With DFT-PBEsol, we obtain for H-phase CSTi₂ (+2% biaxial strain parallel to (0001)) a strain normal to the (0001) plane of -1.154 %. Calculations on a 2D slab of monoclinic In₂SSe (space group #11) (layer count 2) with PBE+D3(BJ) yield a cleavage energy of 0.5 J/m². Calculations on tetragonal IrNbRu₂ (space group #123) with DFT-PBEsol yield a density of states within about 0.4 eV of the Fermi level of 0.880 states/eV per atom. In the lab, LuPO4 (I41/amd) shows a band gap of 8.3 eV. Calculations on LuPO4 (space group P4/nbm) with DFT-HSE06 yield a calculated least direct gap of 6.62 eV. In experiments on unstrained YAs (Fm-3m), the volume is 24.21 Å³/atom (diffraction). Calculations on rock-salt YAs (space group Fm-3m) (-1.5% biaxial strain in the (001) plane) with optB86b-vdW yield a volume of 24 Å³ per atom. Calculations on a 2D slab of monoclinic Hf₂Se₃Te₃Zr (space group #8) (layer count 2) with optB88-vdW yield a cleavage energy of 0.4 J/m². With DFT-PBEsol, we obtain for trigonal AlAs₂Ga (space group #156) (-0.75% biaxial strain parallel to (0001)) a hole mass (harmonic mean over directions) of 0.166 m_e, an energy relative to the unstrained cell of 1.383 meV/atom and a mean in-plane stress, positive in tension of -1.258 GPa. With DFT-PBEsol, we obtain for CaCuO2 (space group P4/mmm) a lowest optical phonon at the zone centre (negative if imaginary) of 114.6 cm⁻¹. Calculations on LaHO (space group Pnma) with DFT-PBE yield a net magnetic moment of 0.0 μB per atom. Calculations on FeIBr (space group Cm) (double counting: following, kelvin: 600) with PBEsol+DMFT at 600 K yield a magnetic ions' share of the states at the poorer edge of that gap of 88 %. With DFT-PBEsol, we obtain for tetragonal C₄HfNb₂Ta (space group #123) a lowest optical phonon at the zone centre (negative if imaginary) of 151.4 cm⁻¹, a resistivity from phonons at 300 K (in the basal plane) of 18.82 μΩ cm, a resistivity from phonons at 300 K (along c) of 17.55 μΩ cm, an electron-phonon coupling constant λ of 0.692 and an electrons' mean free path at 300 K of 4.963 nm. Calculations on orthorhombic Ag₅Cl₂S₄Sb (space group #38) with r²SCAN+rVV10 yield a net magnetic moment of 0.0 μB per atom.